DFT results

## SmPt3B (P4mm)
r2SCAN results
ρ_calc: 15.35 g cm⁻³
decomposition energy ΔE_d (compound minus competing phases): -39 meV per atom
density of states at the Fermi level: 0.13 per eV per atom

## Ba2TaO4 (I4/mmm)
r2SCAN, for the best-conducting or the mean polarisation results
energy of the first plasmon for the polarisation of highest conductivity or averaged over polarisations: 1.96 eV

## orthorhombic lanthanum scandate
PBE results
shear modulus G: 79 GPa
Young's modulus: 202 GPa

## PtTeSe (P3m1)
r2SCAN+rVV10 results
formation enthalpy: -0.42 eV per atom

## Cu2ScIrS4 (Pm), temperature: 300
self-consistent phonons (a learned potential corrected by r2SCAN, on DFT's structure as the potential relaxed it when warm) results
minimum static SCPH frequency in the supercell at 300 K with a machine-learned potential corrected to r2SCAN: 10 cm⁻¹
SCPH static frequency of the lowest cell-doubling phonon at 300 K with an r2SCAN-corrected MLIP: 10 cm⁻¹
lowest static optical phonon frequency at Γ (SCPH, r²SCAN-corrected potential, 300 K): 24 cm⁻¹
static frequency of the lowest zone-center optical phonon, if polar, at 300 K (SCPH, r2SCAN-corrected potential): 24 cm⁻¹
anharmonicity score σ^A with quantum zero-point fluctuations at 300 K from SCPH using an r2SCAN-corrected machine-learned potential: 0.33
equilibrium volume at 300 K (SCPH, r2SCAN-corrected MLIP): 17.20 Å³ per atom

## Cs2AuIF8 (Immm)
r2SCAN results
ρ_calc: 5.23 g cm⁻³
cohesive energy: 3.10 eV per atom

## rutile stannic oxide (P42/mnm)
PBEsol results
modulus of rigidity (Hill average): 88.29 GPa
Hill-averaged Young's modulus: 229.7 GPa
c11: 230.6 GPa
c12: 163.0 GPa
c13: 144.1 GPa
expt.: shear modulus = 101.67 GPa (rutile, 298 K, Hill average from single-crystal constants, ultrasonic pulse), Young's modulus = 263 GPa (298 K), C11 = 261.7 GPa (cassiterite (rutile structure), 298 K), C12 = 177 GPa (single crystal, ultrasonic pulse superposition), C13 = 156 GPa (single crystal, ultrasonic pulse superposition)

## rock-salt MgS (Fm-3m)
PBEsol results
remark: without LO-TO splitting
highest phonon wavenumber at q = 0 (without LO–TO splitting): 244 cm⁻¹
expt.: highest zone-centre phonon = 240 cm⁻¹ (infrared spectroscopy)

## alpha-quartz SiO2 (P3121), -1.5% biaxial strain in the (0001) plane
PBEsol results
lowest zone-center optical phonon frequency (negative if imaginary): 125.9 cm⁻¹
average lattice thermal conductivity at 300 K: 6.428 W/m-K
phonon thermal conductivity perpendicular to the c-axis at 300 K: 4.819 W/m-K
c-axis phonon thermal conductivity κ_ph at T = 300 K: 9.646 W/m-K
directionally averaged lattice thermal conductivity at 300 K without isotope scattering: 6.442 W/m-K
expt.: unstrained SiO2 (quartz, P3121): thermal conductivity = 8.8 W/(m K) (283 K, soil constituent), thermal conductivity = 10 W/(m K) (single crystal, along c, 300 K); unstrained SiO2 (α-quartz, P3121): thermal conductivity = 6.69 W/(m K) (single crystal, in the basal plane)

## hcp cadmium metal
PBE results
DOS near E_F (about ±0.2 eV): 0.255 states/eV per atom
average Fermi velocity: 13.09 10⁵ m/s
direction-averaged Drude plasma frequency: 7.766 eV
intraband plasma frequency ω_p (E ∥ ab): 7.656 eV
bare c-axis plasma frequency ω_p,c: 7.979 eV
⟨ρλ⟩ (orientational average): 12.39 10⁻¹⁶ Ω m²

## indium sesquioxide (In2O3) (P3121), (0001)-oriented surface, d_slab = 7.4 Å
AM05 results
computed minimum direct band gap: 0.692 eV
expt.: In2O3 (Ia-3): optical gap = 3.75 eV (undoped)

## BiCuSeO (P4/nmm)
HSE06 results
computed minimum direct band gap: 1.470 eV